Simulation summary

| Compound | Symmetry | Method | Result | measured |
|---|---|---|---|---|
| metacinnabar (mercuric sulfide) | - | r²SCAN | V/N 26.2 Å³ per atom | volume = 25.05 Å³/atom (diffraction) |
| Ti5Re4Ga | P4/mmm, tetragonal | r²SCAN | enthalpy of formation -0.50 eV atom⁻¹ | - |
| NiPS4 | P-1, triclinic | HSE06 | ε_inf 5.44; refractive index 2.33; birefringence magnitude 0.977; sub-gap reflectivity R 0.160; electronic polarizability 20.6 Å³ per formula unit | - |
| Y2BiWO8 | Cmmm, orthorhombic | r²SCAN | R(450 nm) 14 %; R(550 nm) 17 %; R(633 nm) 15 %; R(650 nm) 15 % | - |